Calculated properties

According to r2SCAN, BaAuGa2Sn (Imm2) has a bare plasma frequency ωpl of 4.28 eV, a root mean square (RMS) electron velocity on the Fermi surface of 6.97 ×10⁵ m/s, an electrical resistivity times electron MFP of 20.1 ×10⁻¹⁶ Ω m², a plasma frequency along the direction where it is lowest of 3.54 eV, a plasma frequency along the direction where it is highest of 5.18 eV and an electrical resistivity times electron mean free path (ρ·λ) for transport along the best axis of 13.8 ×10⁻¹⁶ Ω m².
At the r2SCAN level, trigonal Na3V5O14 (P31m) shows an electron DOS effective mass of 5.2 m0, an effective density of states in the conduction band at 300 K of 3e+20 cm⁻³, a ΔE to next CB of 0.00 eV, a hole eff. mass of 11 m0, a valence-band density-of-states effective mass of 14 m0 and an effective valence band density of states (300 K) of 1.3e+21 cm⁻³.
According to r2SCAN+rVV10, Hf and Se on each other's sites in monoclinic hafnium triselenide (P2_1/m) (charge: 0) (remark: ends as another defect, in which an exchanged atom lies far from the site that it was given) has an energy cost of swapping two nearby atoms of 3.46 eV.
According to r2SCAN+rVV10, Ba4RhAsI2 (P2/m) has an average partial charge on barium by Bader partitioning of 1.27 e, an average partial charge on rhodium by Bader partitioning of -1.61 e, an average partial charge on arsenic by Bader partitioning of -1.81 e and an average partial charge on iodine by Bader partitioning of -0.82 e.
According to PBEsol, tetragonal Nb3WRh4Ni8 (I4/mmm) has a formation energy per atom of -0.3 eV per atom.
According to r2SCAN, triclinic C19H15NO5 (P-1) has an Eg (r2SCAN, no SOC) of 3.28 eV.
Experimentally, Co3(PO4)2 (P21/c) has an ordered moment of 3.77 μB (single crystal, for Co, 4.2 K, single-crystal neutron diffraction). According to HSE06, farringtonite-type cobalt phosphate has a highest magnetic moment on any atom of 2.65 μ_B, a spontaneous magnetization of 0.00 T and an energy by which FM order is favored over the best competing order of -5 meV per magnetic atom.
At the r2SCAN + spin-orbit coupling level, holes in MgSO4 (Cmcm) shows a S (900 K, doping 1e+18 cm⁻³) of 824 μV/K, a S (900 K, doping 1e+19 cm⁻³) of 625 μV/K, a S (900 K, doping 1e+20 cm⁻³) of 427 μV/K and a S (900 K, doping 1e+21 cm⁻³) of 232 μV/K.
At the r2SCAN+U level, CuFeF6 (R-3) shows a formation energy per atom of -2.2 eV per atom.
At the r2SCAN+U level, monoclinic Mn3SiS2F6 (C2) shows a highest lattice vibrational frequency of 792 1/cm, a highest longitudinal-optic mode frequency at the Brillouin zone centre of 792 1/cm, an average phonon frequency of 301 1/cm, a first-moment Debye temperature of 577 K, a largest gap in the vibrational density of states (VDOS) of 157 1/cm and a zero-point energy correction of 55.9 meV/atom.
At the r2SCAN level, tetragonal LuTiSi (P4/nmm) (remark: metallic, and in good metals electrons carry most of the heat) shows an electronic thermal conductivity LσT at 300 K (Wiedemann–Franz) of 16 W/m-K, a ratio of bulk modulus to shear modulus of 1.60, a vl of 5.11 km/s, a transverse wave speed cT of 2.98 km/s, a mean acoustic wave velocity of 3.31 km/s, a Debye temperature θD of 367 K and a glass limit of κ_lat of 0.85 W/m-K.
According to r2SCAN, monoclinic Y6As5Se (C2/m) has a cell volume per atom of 25 Å³/atom.